DFT results

Calculations on Al in Fm-3m, #225 (uniaxial [110] strain of -1%) with revPBE yield a density of states within about 0.2 eV of the Fermi level of 0.381 states/eV per atom, a mean Fermi velocity of 14.93 10⁵ m/s, a Drude plasma energy (mean over directions) of 12.42 eV, a resistivity times mean free path, ρλ (mean over directions) of 5.059 10⁻¹⁶ Ω m², an energy relative to the unstrained cell of 0.895 meV/atom and a uniaxial stress, positive in tension of -1.419 GPa. Experiment gives unstrained Al (Fm-3m) a plasma energy of 14.76 eV (Drude parameter) and a product of resistivity and mean free path of 7.6 10⁻¹⁶ Ω m² (single crystal, by Fuchs' model, residual resistivity against thickness).
With DFT (PBE), we obtain for BaPb in P2_12_12_1, #19 a density of 6.92 g/cm³, an energy above competing phases of 44 meV/atom, a cohesive energy of 2.97 eV/atom and a states at Fermi level of 0.06 per eV per atom.
With HSE06 hybrid DFT, we obtain for Ba2YTaO6 in Fm-3m, #225 a calculated least direct gap of 4.98 eV. Measurements on it find a band gap of 4.6 eV (powder, diffuse reflectance).
With DFT (PBEsol), we obtain for ZrSi2 in Cmcm, #63 a volume of 16 Å³ per atom. In experiments on it, the volume is 16.79 Å³/atom (diffraction).
With r2SCAN meta-GGA, we obtain for SrAgGe in Imm2, #44 a density of 6.22 g/cm³, a cohesive energy of 3.35 eV/atom and a states at Fermi level of 0.30 per eV per atom.
With PET-OMAD-S (machine-learned potential), we obtain for NaInO2 in R-3m, #166 a volume of 12 Å³ per atom.
Calculations on Li2TiO3 in C2/m, #12 with HSE06 hybrid DFT yield a formation energy of -2.8 eV per atom. In experiments on Li2TiO3 (A), the formation enthalpy is -1670.7 kJ/mol (298 K).
Calculations on Li3La3Bi4 in I-43d, #220 with HSE06 hybrid DFT yield a calculated band gap of 0.6 eV.